First-principles data

DFT (r2SCAN) gives Ca3GaN3 [P63/m] a net moment of 0.00 μB per atom. rVV10 predicts that LaBrI2 [Cmcm] (-3% biaxial strain in the (010) plane) has an energy relative to the unstrained cell of 14.69 meV/atom and a mean in-plane stress, positive in tension of -2.198 GPa. DFT (r2SCAN) gives KCuMnSe3 [P21/m] a nearest neighbours (Cu–Se) of 2.42 Å, a nearest neighbours (Mn–Se) of 2.52 Å and a nearest neighbours (K–Se) of 3.33 Å. DFT (r2SCAN) predicts that Sc6PdSn2 [P-62m, hexagonal] has a states at the Fermi level per eV per atom of its element (Sc 3d) of 0.82, a states at the Fermi level per eV per atom of its element (Pd 4d) of 0.088, a states at the Fermi level per eV per atom of its element (Sn 5s) of 0.009 and a states at the Fermi level per eV per atom of its element (Sn 5p) of 0.25. r²SCAN+rVV10 predicts that I41/amd TiO2(101) on Pnna SnWO4(010) has a work of separation of 0.35 J/m², a shortest distance across of 2.48 Å and an interface dipole of -0.07 eV. DFT (r2SCAN) gives Cu3AuS2 [P1, triclinic] a distance to the next valence band of 0.52 eV. r²SCAN with HSE06 band edges gives a vacancy on the titanium sublattice in Ti3SnO8 [Immm, orthorhombic] (site 2a at 0 0 0, in the growth that favours it most) (remark: further charges may be stable; By its imaginary polar vibration the perfect crystal would distort at 0 K, and these numbers are for the undistorted form) a formation energy with Fermi level in mid gap of 3.69 eV. r²SCAN+rVV10 gives CaHPO4·2H2O [Cc, monoclinic] a volume of 9.1 Å³ per atom. In experiments on it, the volume is 9.37 Å³/atom (150 K, diffraction). r²SCAN+U gives Cr2Ti3Sb(PO4)6 [P1] a field gradient Vzz (Sb) of -16.0 ×10²¹ V/m², a field gradient's asymmetry (Sb) of 0.30, a quadrupole coupling size (Sb) of 210 MHz and a highest NQR line (Sb) of 61.9 MHz. r²SCAN with HSE06 band edges gives chlorine on the selenium site in OsSbSe [P2_1/c, monoclinic] (in the growth that favours it most) a formation energy with Fermi level at valence band top (charge +1) of 1.07 eV, a formation energy with Fermi level at valence band top (charge 0) of 2.12 eV, a formation energy with Fermi level at valence band top (charge -1) of 3.35 eV, a formation energy with Fermi level at valence band top (charge -2) of 5.28 eV and a formation energy with Fermi level at valence band top (charge -3) of 7.34 eV. vdW-DF-cx predicts that Cs2Rb2KCuSb2 [R-3m, rhombohedral] has a mean electron mass of 0.18 electron masses. rVV10 predicts that VMoNbS6 [Cm, monoclinic] (+2% biaxial strain in the (001) plane, other dimensions held) has a lowest optical phonon at the zone centre (negative if imaginary) of 108.9 cm⁻¹. DFT (r2SCAN) predicts that La3Mg2Au2Si4 [Immm, orthorhombic] has a plasma frequency of 2.46 eV, a rms Fermi velocity of 3.70 ×10⁵ m/s, a resistivity times mean free path of 34.1 ×10⁻¹⁶ Ω m², a lowest plasma frequency of 1.99 eV, a highest plasma frequency of 2.74 eV and a resistivity times mean free path along best axis of 26.0 ×10⁻¹⁶ Ω m². r²SCAN+rVV10 gives SCl2 (sulfur dichloride) [P2_12_12_1, orthorhombic] a bulk modulus of 12 GPa. DFT (r2SCAN) predicts that the BaRuO4 (011) surface [P2_1/c, monoclinic] (outermost layer O, subsurface O and BaRu) has a moment within spheres of topmost atoms (Ru) of 0.78 μB. DFT (r2SCAN) predicts that Ca2LaAu2 [Pmmn, orthorhombic] has a states at the Fermi level per eV per atom of its element (Ca 3d) of 0.53, a states at the Fermi level per eV per atom of its element (La 5d) of 1.33, a states at the Fermi level per eV per atom of its element (La 4f) of 0.14 and a states at the Fermi level per eV per atom of its element (Au 5d) of 0.055. hybrid DFT (HSE06) gives GaSiSe [P-3m1, trigonal] a computed least direct gap of 1.66 eV. DFT (r2SCAN) gives zinc-blende magnesium selenide [F-43m, cubic] (+0.8% biaxial strain in the (001) plane) a computed smallest direct gap of 3.279 eV. Measurements on unstrained MgSe (zincblende, F-43m) find a band gap of 4.0 eV. r²SCAN+D3(BJ)-ATM predicts that the Ca3PdIn3Sn2 (10-10) surface [P-62m, hexagonal] (19.6 Å film) has a computed band gap of 0.00 eV. DFT (r2SCAN) predicts that PbTi4S8 [R-3m, rhombohedral] has a states at Fermi level with spin-orbit coupling of 0.49 per eV per atom. r²SCAN with HSE06's shift gives a-Ta2O5-GeO2 (molar ratio 86.9:13.1) (remark: a learned potential made the glass) a computed Tauc gap of 4.652 eV and a refractive index at 633 nm of 2.092. DFT (r2SCAN) predicts that Sc2Fe3Co [P6_3/mmc, hexagonal] has a net moment of 1.15 μB per atom. r²SCAN+rVV10 and r²SCAN predicts that 2H epsilon-gallium selenide has a strongest infrared line of 213 cm-1, a strongest infrared line's intensity of 225 km/mol, a total infrared intensity of 282 km/mol and a highest polar longitudinal frequency of 252 cm-1. r²SCAN + SOC predicts that holes in Cu2WS4 [P-42m] has a highest power factor over relaxation time (300 K) of 18 ×10¹⁰ W/(m K² s), a highest power factor over relaxation time (600 K) of 41 ×10¹⁰ W/(m K² s) and a highest power factor over relaxation time (900 K) of 56 ×10¹⁰ W/(m K² s).